First-principles data

Task: estimate the r2SCAN+rVV10 shifted to the HSE06 gap result for ClCs$_{2}$I$_{3}$Sn [Immm, no. 71].
Answer: computed absorption onset relative to the band gap 0.00 eV, direct absorption onset at α = 10 μm⁻¹ 2.02 eV, direct contribution to the absorption coefficient at 589 nm 10 per μm and limiting efficiency of a 0.5-micrometre-thick solar cell based on the direct absorption spectrum 33.6 %

Task: estimate the r2SCAN+rVV10 result for C$_{12}$H$_{10}$Cl$_{2}$N$_{4}$Zn [C2/c, no. 15].
Answer: rigidity modulus 4.4 GPa, Young's modulus of elasticity 12.1 GPa, Poisson's ratio ν 0.39, crystal density 1.76 g/cm³, hydrostatic bulk modulus 16.9 GPa and A$_{U}$ 3.7

Task: estimate the r2SCAN with HSE06 band edges result for $\mathrm{Be_{Al}}$ in AlN [Fm$\bar{3}$m, no. 225] (remark: further charges may be stable).
Answer: no. of unpaired e⁻ (charge 0) 1 and no. of unpaired e⁻ (charge -1) 0.00

Q: What does DFT (r2SCAN) give for Ba$_{2}$CuNi$_{3}$Si$_{2}$ [P3m1, no. 156]?
A: The Im ε$_{inter}$ at ħω = 0.5 eV is 19, the Im ε$_{inter}$ at ħω = 0.75 eV is 13, the Im ε$_{inter}$ at ħω = 1 eV is 15, the Im ε$_{inter}$ at ħω = 1.25 eV is 15, the Im ε$_{inter}$ at ħω = 1.5 eV is 14 and the Im ε$_{inter}$ at ħω = 2 eV is 11.

Task: estimate the r2SCAN+rVV10 result for C$_{15}$H$_{14}$O$_{3}$ [Pc, no. 7].
Answer: electron effective mass along the b axis 11 m_e and m$_{e}$*[001] 24 m_e

Task: estimate the DFT (r2SCAN) result for BaCl$_{2}$F$_{8}$ [I$\bar{4}$, no. 82].
Answer: cell volume per atom 15.8 Å³/atom

Task: estimate the r2SCAN+rVV10 result for glassy 92.5SiO$_{2}$-7.5P$_{2}$O$_{5}$ (mol%) (remark: a learned potential made the glass; the cells have voids).
Answer: volumetric mass density 2.21 g/cm³

Task: estimate the DFT (r2SCAN) result for BaPt2SnAs [P21/m].
Answer: computed electronic band gap E$_{g}$ with SOC included 0.00 eV

Task: estimate the r2SCAN+rVV10 result for monolayer GaSe on ZrTe2.
Answer: unrelaxed interfacial cleavage energy 0.222 J/m2, sheet-to-surface distance 3.638 Å, work function Φ of the contact 5.011 eV and change in vacuum level upon adsorption of the 2D material -0.096 eV

Task: estimate the HLE17 result for MgHg2Zn3Te6 [Pmm2] (at 3 GPa).
Answer: directional harmonic mean hole mass ⟨1/m$_{h}$*⟩⁻¹ 0.277 m_e

Q: What does DFT (r2SCAN) give for SrHgSiSe4 [Ama2]?
A: The magnetic moment is 0.00 μB per atom.

Q: What does DFT (r2SCAN) give for Ba2SrGa2AsP3 [Cm]?
A: The computed bandgap is 0.22 eV.

Q: What does hybrid DFT (HSE06) give for Ca$_{3}$CoMnO$_{6}$ [R$\bar{3}$c, no. 167]?
A: The computed smallest direct gap is 3.73 eV.
As measured, Ca3CoMnO6 (R-3c) has a band gap of 1.73 eV (film, UV-visible absorption).

Q: What does DFT (r2SCAN) give for Zr6C2NSe3 [C2/m]?
A: The unscreened Drude ħω_p is 3.45 eV, the lowest unscreened intraband plasma energy over electric-field directions is 1.18 eV, the first (lowest) plasmon energy is 19.55 eV, the solar absorptance of an opaque sample is 51 %, the visible transmittance T$_{vis}$ at a film thickness of 10 nm is 45 % and the hyperbolic window width is 0.07 eV.

Task: estimate the r2SCAN shifted to the HSE06 gap result for B$_{2}$Na$_{2}$S$_{5}$ [Pnma, no. 62].
Answer: n$_{∞}$ 2.00, optical permittivity ε$_{opt}$ 4.00, refractive index n (λ = 589 nm) 2.07, birefringence in the long-wavelength limit 0.427, optical birefringence at 589 nm 0.483 and Abbe's number 18

Task: estimate the r2SCAN with HSE06 band edges result for Ba-site K in BaO5PtSm2 [P4/mbm, no. 127] (remark: further charges may be stable; 4f levels left out).
Answer: (0/1-) CTL above the VBM 0.63 eV and (0/1-) CTL below the CBM 3.27 eV